Calculated properties

When P4SbY5 (R-3m) is calculated with DFT (r2SCAN), the resistivity at 300 K is 35.0 μΩ cm.
We ran DFT (PBEsol) on CMgY3 (Pm-3m) (remark: doubtful) and found that its resistivity at 300 K is 245.2 μΩ cm.
When KZr5N6 (P-3m1) is calculated with DFT (r2SCAN), the resistivity at 300 K is 67.9 μΩ cm.
When Al3Ca2Cu (P63/mmc) is calculated with DFT (r2SCAN), the resistivity at 300 K is 22.0 μΩ cm.
When Ir3Mg (Cmmm) is calculated with DFT (PBEsol), the resistivity at 300 K is 14.6 μΩ cm.
We ran DFT (PBEsol) on CuHf2Zr3 (P4/mmm) and found that its resistivity at 300 K is 56.7 μΩ cm.
When NbNiTi2 (P4/mmm) is calculated with DFT (PBEsol), the resistivity at 300 K is 30.2 μΩ cm.
We ran DFT (r2SCAN) on IrTe2 (P-3m1) and found that its resistivity at 300 K is 45.0 μΩ cm. Experimentally, IrTe2 (C2/m) has a resistivity of 120 μΩ cm (polycrystal, 300 K, PPMS resistivity).
We ran DFT (r2SCAN) on As2LaPt2Sr (P-3m1) and found that its resistivity at 300 K is 25.0 μΩ cm.
When GaLi2Mg (F-43m) is calculated with DFT (r2SCAN), the resistivity at 300 K is 9.0 μΩ cm.
We ran DFT (PBEsol) on AlLaPt2Ti (I-4m2) (lattice fixed to that of SrTiPt2Al) and found that its resistivity at 300 K is 79.5 μΩ cm.
When Ga2LaRhRu (I-4m2) is calculated with DFT (r2SCAN), the resistivity at 300 K is 54.0 μΩ cm.
We ran DFT (PBEsol) on Al5NbPtTi (Pmm2) and found that its resistivity at 300 K is 27.1 μΩ cm.
When TmPd2In (Fm-3m) is calculated with DFT (r2SCAN), the resistivity at 300 K is 17.0 μΩ cm.
When AgAl4Ga2La (P4/mmm) is calculated with DFT (r2SCAN), the resistivity at 300 K is 29.0 μΩ cm.
We ran DFT (r2SCAN) on GaSc2Zr (P4/mmm) and found that its resistivity at 300 K is 46.0 μΩ cm.
When Cu2Mo (Fd-3m) (lattice fixed to that of MoNi2) is calculated with DFT (PBEsol), the resistivity at 300 K is 18.0 μΩ cm.
We ran DFT (r2SCAN) on RhScSi2 (Pnma) and found that its resistivity at 300 K is 41.0 μΩ cm.
When GeSi2Zr2 (C2/c) is calculated with DFT (PBEsol), the resistivity at 300 K is 66.6 μΩ cm.
When NbRuSi (P4/nmm) is calculated with DFT (r2SCAN), the resistivity at 300 K is 40.4 μΩ cm.
We ran DFT (r2SCAN) on C2OTi3 (C2/m) and found that its resistivity at 300 K is 18.0 μΩ cm.
We ran DFT (PBEsol) on Al6PdY2 (P-3m1) and found that its resistivity at 300 K is 30.8 μΩ cm.
When γ-CuTi-type AgTi is calculated with DFT (r2SCAN), the resistivity at 300 K is 10.4 μΩ cm.
We ran DFT (PBEsol) on Al5CuY (P4/mmm) and found that its resistivity at 300 K is 13.3 μΩ cm.
When CHf2Mg (R-3m) is calculated with DFT (PBEsol), the resistivity at 300 K is 25.5 μΩ cm.
When Ta5As4 (I4/m) is calculated with DFT (r2SCAN), the resistivity at 300 K is 48.0 μΩ cm.
When CaGe2Pd2 (I4/mmm) is calculated with DFT (r2SCAN), the resistivity at 300 K is 24.0 μΩ cm.
When Al2MoTi3 (P-3m1) is calculated with DFT (r2SCAN) (remark: doubtful), the resistivity at 300 K is 62.3 μΩ cm.
When Ca4PtZn3 (Pmm2) is calculated with PBEsol+SOC, the resistivity at 300 K is 30.0 μΩ cm.
When PtSi (Cmcm) is calculated with DFT (r2SCAN), the resistivity at 300 K is 27.0 μΩ cm. Experiment gives PtSi (phase not stated) a resistivity of 28 μΩ cm (single crystal, high-purity bulk).
When BaRh2Sn (R-3m) is calculated with DFT (r2SCAN), the resistivity at 300 K is 39.5 μΩ cm.
When Ti3W5 (Cmmm) is calculated with DFT (PBEsol), the resistivity at 300 K is 17.5 μΩ cm.